Sn₂Zr₃ScC₂ in P3m1 was studied in r2SCAN, where its plasma energy equals 4.2 eV, its root mean square Fermi speed equals 0.58 ×10⁶ m/s, its coupling weighted logarithmic mean phonon energy equals 20 meV, its coupling weighted root mean square phonon energy equals 31 meV, its lambda times mean square phonon energy equals 340 meV² and its phonon energy below which half of lambda lies equals 21 meV.
La6Ni6P17 in I-43m was studied in r2SCAN, where its plasma energy equals 1.6 eV, its root mean square Fermi speed equals 0.29 ×10⁶ m/s, its coupling weighted logarithmic mean phonon energy equals 18 meV, its coupling weighted root mean square phonon energy equals 24 meV, its lambda times mean square phonon energy equals 120 meV² and its phonon energy below which half of lambda lies equals 16 meV.
La5Ru2 in C2/c was studied in r2SCAN, where its plasma energy equals 2.0 eV, its root mean square Fermi speed equals 0.22 ×10⁶ m/s, its states of both spins at Fermi level equals 0.91 per eV per atom, its electron phonon coupling lambda equals 0.87, its transport electron phonon coupling equals 0.88 and its phonon energy below which half of the transport coupling lies equals 7.4 meV.
Within PBEsol, EuPd2P2 in I4/mmm is found to have a plasma energy (carriers by spin, each) of 2.5 eV, a states at Fermi level (carriers by spin, each) of 0.26 per eV per atom, an electron phonon coupling lambda (carriers by spin, each) of 0.22 and a transport electron phonon coupling (carriers by spin, each) of 0.25.
Within r2SCAN, Y5P4S in I4/m is found to have a plasma energy of 3.6 eV, a root mean square Fermi speed of 0.80 ×10⁶ m/s, a states of both spins at Fermi level of 0.18 per eV per atom, an electron phonon coupling lambda of 0.16, a transport electron phonon coupling of 0.20 and a phonon energy below which half of the transport coupling lies of 29 meV.
Within PBEsol with spin–orbit coupling, Hf₅Si₃ in P6₃/mcm is found to have a plasma energy of 2.8 eV, a root mean square Fermi speed of 0.38 ×10⁶ m/s, a coupling weighted logarithmic mean phonon energy of 15 meV, a coupling weighted root mean square phonon energy of 20 meV, a lambda times mean square phonon energy of 110 meV² and a phonon energy below which half of lambda lies of 14 meV.
Within PBEsol with spin–orbit coupling, Bi₂AuPd in P-3m1 is found to have a plasma energy (a) of 5.8 eV and a plasma energy (c) of 4.5 eV.
Within r2SCAN, Ta3W in Immm is found to have a plasma energy (a) of 7.9 eV, a plasma energy (b) of 6.8 eV and a plasma energy (c) of 5.7 eV.
Within r2SCAN, Al₄CoCa₂Ge₂ in I4/mmm is found to have a plasma energy (a) of 3.5 eV and a plasma energy (c) of 1.7 eV.
CuPdBa₂P₂ in P-6m2 was studied in r2SCAN, where its plasma energy equals 3.3 eV, its root mean square Fermi speed equals 0.66 ×10⁶ m/s, its coupling weighted logarithmic mean phonon energy equals 16 meV, its coupling weighted root mean square phonon energy equals 21 meV, its lambda times mean square phonon energy equals 140 meV² and its phonon energy below which half of lambda lies equals 13 meV.
Within r2SCAN, BaAu5 in P6/mmm is found to have a plasma energy of 5.6 eV, a root mean square Fermi speed of 0.73 ×10⁶ m/s, a coupling weighted logarithmic mean phonon energy of 6.1 meV, a coupling weighted root mean square phonon energy of 7.5 meV, a lambda times mean square phonon energy of 40 meV² and a phonon energy below which half of lambda lies of 5.7 meV.
InPtTh in P-62m was studied in PBEsol with spin–orbit coupling, where its plasma energy (a) equals 2.1 eV and its plasma energy (c) equals 3.5 eV.
Experiment gives AgLaSb2 (P4/nmm) a plasma energy of 5.01 eV (single crystal, in the basal plane, 295 K, reflectivity) and an electron–phonon coupling constant of 0.34 (single crystal, by McMillan's formula, McMillan formula with onset Tc = 0.29 K). Within r2SCAN, AgLaSb₂ in P4/nmm is found to have a plasma energy of 4.5 eV, a root mean square Fermi speed of 1.04 ×10⁶ m/s, a states of both spins at Fermi level of 0.19 per eV per atom, an electron phonon coupling lambda of 0.38, a transport electron phonon coupling of 0.77 and a phonon energy below which half of the transport coupling lies of 8.6 meV.
B33 PtHf in Cmcm was studied in r2SCAN, where its plasma energy (a) equals 4.9 eV, its plasma energy (b) equals 3.5 eV and its plasma energy (c) equals 3.7 eV.
SnAu₂Tm₂ in P4₂/mnm was studied in r2SCAN, where its plasma energy equals 3.3 eV, its root mean square Fermi speed equals 0.57 ×10⁶ m/s, its states of both spins at Fermi level equals 0.29 per eV per atom, its electron phonon coupling lambda equals 0.41, its transport electron phonon coupling equals 0.41 and its phonon energy below which half of the transport coupling lies equals 7.8 meV.
Within r2SCAN, C15 Ir₂Lu is found to have a plasma energy of 2.7 eV, a root mean square Fermi speed of 0.29 ×10⁶ m/s, a states of both spins at Fermi level of 0.59 per eV per atom, an electron phonon coupling lambda of 0.43, a transport electron phonon coupling of 0.51 and a phonon energy below which half of the transport coupling lies of 11 meV.
heazlewoodite-type Ni₃Se₂ was studied in r2SCAN, where its plasma energy (a) equals 3.3 eV and its plasma energy (c) equals 3.3 eV.
Within PBEsol, RhYB₄ in Pbam is found to have a plasma energy of 3.0 eV, a root mean square Fermi speed of 0.40 ×10⁶ m/s, a states of both spins at Fermi level of 0.22 per eV per atom, an electron phonon coupling lambda of 0.41, a transport electron phonon coupling of 0.41 and a phonon energy below which half of the transport coupling lies of 49 meV.
Within r2SCAN, Sn₂Sc₄CN in P-3m1 is found to have a plasma energy of 4.3 eV, a root mean square Fermi speed of 0.51 ×10⁶ m/s, a coupling weighted logarithmic mean phonon energy of 21 meV, a coupling weighted root mean square phonon energy of 33 meV, a lambda times mean square phonon energy of 340 meV² and a phonon energy below which half of lambda lies of 20 meV.
Within r2SCAN, PtSbSe in P213 is found to have a plasma energy of 3.4 eV, a root mean square Fermi speed of 0.44 ×10⁶ m/s, a states of both spins at Fermi level of 0.48 per eV per atom, an electron phonon coupling lambda of 0.49, a transport electron phonon coupling of 0.49 and a phonon energy below which half of the transport coupling lies of 13 meV.
Within r2SCAN, PtLaGe in I4₁md is found to have a plasma energy (a) of 3.2 eV and a plasma energy (c) of 2.6 eV.
Within r2SCAN, Nb₃Te in Pm-3n is found to have a plasma energy of 4.6 eV, a root mean square Fermi speed of 0.54 ×10⁶ m/s, a states of both spins at Fermi level of 0.51 per eV per atom, an electron phonon coupling lambda of 0.62, a transport electron phonon coupling of 0.64 and a phonon energy below which half of the transport coupling lies of 19 meV.
IrThSi₃ in I4mm was studied in r2SCAN, where its plasma energy (a) equals 4.2 eV and its plasma energy (c) equals 2.8 eV.
Bi₂AsTe in R-3m was studied in PBEsol with spin–orbit coupling, where its plasma energy equals 6.3 eV, its root mean square Fermi speed equals 0.95 ×10⁶ m/s, its states of both spins at Fermi level equals 0.50 per eV per atom, its electron phonon coupling lambda equals 0.87, its transport electron phonon coupling equals 0.98 and its phonon energy below which half of the transport coupling lies equals 9.0 meV.